{"formula": "Eu3TcO6", "sg": "No. 148", "xc": "r2SCAN meta-GGA", "formation energy from the elements [eV/atom]": -2.82}
{"formula": "TaGa", "sg": "P213", "xc": "r2SCAN meta-GGA", "formation energy from the elements [eV/atom]": -0.07}
{"formula": "Ba2MgAg3", "sg": "Fmmm", "xc": "r2SCAN meta-GGA", "formation energy from the elements [eV/atom]": -0.20}
{"formula": "Sc2Co3Al9", "sg": "No. 63", "xc": "r2SCAN meta-GGA", "formation energy from the elements [eV/atom]": -0.54}
{"formula": "Y6N5F", "sg": "No. 12", "xc": "r2SCAN meta-GGA", "formation energy from the elements [eV/atom]": -2.18}
{"formula": "Na2LiAu3C6", "sg": "R32", "xc": "HSE06 hybrid DFT", "formation energy from the elements [eV/atom]": 0.23}
{"formula": "CaZnBi2", "sg": "I4/mmm", "xc": "r²SCAN+rVV10", "formation energy from the elements [eV/atom]": -0.46}
{"formula": "Hg3Se2Br2", "sg": "C2/m", "xc": "revPBE", "remark": "it relaxed far from the starting structure", "formation energy from the elements [eV/atom]": -0.29}
{"formula": "ordered PbGe0.5Si2.5", "sg": "No. 156", "xc": "PET-OMat-S (machine-learned potential)", "formation energy from the elements [eV/atom]": 0.33}
{"formula": "Nb4ZnC2P", "sg": "No. 187", "xc": "GGA-PBEsol", "formation energy from the elements [eV/atom]": -0.67}
{"formula": "NaAlZr2O6", "sg": "No. 25", "xc": "SevenNet-l3i5+D3(BJ) (machine-learned potential)", "formation energy from the elements [eV/atom]": -2.80}
{"formula": "Ca4Mg2Ag5", "sg": "Ibam", "xc": "r2SCAN meta-GGA", "formation energy from the elements [eV/atom]": -0.23}
{"formula": "AlNbCN", "sg": "No. 12", "xc": "GGA-PBEsol", "formation energy from the elements [eV/atom]": -0.67}
{"formula": "Ba2LaIn4B4N4", "sg": "No. 160", "xc": "r2SCAN meta-GGA", "formation energy from the elements [eV/atom]": -0.97}
{"formula": "TiSeS", "sg": "P-4m2", "xc": "SevenNet-l3i5 (machine-learned potential)", "formation energy from the elements [eV/atom]": -1.19}
{"formula": "K3Bi2ScTe6", "sg": "No. 12", "xc": "r²SCAN+rVV10", "formation energy from the elements [eV/atom]": -0.98}
{"formula": "Ho3N2Se", "sg": "No. 164", "xc": "r2SCAN meta-GGA", "formation energy from the elements [eV/atom]": -1.99}
{"formula": "Sc3PdAl3Si2", "sg": "No. 189", "xc": "r2SCAN meta-GGA", "formation energy from the elements [eV/atom]": -0.83}
{"formula": "CsSrTmBr6", "sg": "No. 149", "xc": "r²SCAN+rVV10", "formation energy from the elements [eV/atom]": -2.20}
{"formula": "A15 triniobium aluminide", "sg": "No. 223", "lab value": "formation enthalpy = -77 kJ/mol, or -0.2 eV/atom (powder, 298 K, Knudsen effusion vapour pressure)", "xc": "SevenNet-0 (machine-learned potential)", "formation energy from the elements [eV/atom]": -0.20}
{"formula": "Ta3Si2", "sg": "No. 127", "xc": "rMS-RPBEl", "formation energy from the elements [eV/atom]": -0.53}
{"formula": "NiB4", "sg": "No. 166", "xc": "DFT-LDA", "formation energy from the elements [eV/atom]": -0.07}
{"formula": "B1 barium oxide", "lab value": "formation enthalpy = -133.4 kcal/mol", "xc": "PBE+D3", "formation energy from the elements [eV/atom]": -2.64}
{"formula": "KUSe3", "sg": "Pnma", "xc": "r²SCAN+rVV10", "formation energy from the elements [eV/atom]": -1.40}
{"formula": "LaH2Cl", "sg": "No. 166", "xc": "r²SCAN+D3(BJ)", "formation energy from the elements [eV/atom]": -1.46}
{"formula": "YScSeS", "sg": "R3m", "xc": "r2SCAN meta-GGA", "formation energy from the elements [eV/atom]": -2.07}
{"formula": "Rb2RhI2Br4", "sg": "No. 69", "xc": "r²SCAN+rVV10", "formation energy from the elements [eV/atom]": -1.06}
{"formula": "SrAuVTe3", "sg": "P21/m", "xc": "r²SCAN+rVV10", "formation energy from the elements [eV/atom]": -0.83}
{"formula": "CrMnRuSi", "sg": "F-43m", "xc": "r2SCAN meta-GGA", "formation energy from the elements [eV/atom]": -0.41}
{"formula": "Ca2Cu4AgGe3", "sg": "P-4m2", "xc": "r2SCAN meta-GGA", "formation energy from the elements [eV/atom]": -0.32}
{"formula": "Mn3FeP2", "sg": "No. 26", "xc": "r2SCAN meta-GGA", "formation energy from the elements [eV/atom]": -0.52}
{"formula": "La8CuIn2", "sg": "No. 12", "xc": "r2SCAN meta-GGA", "formation energy from the elements [eV/atom]": -0.30}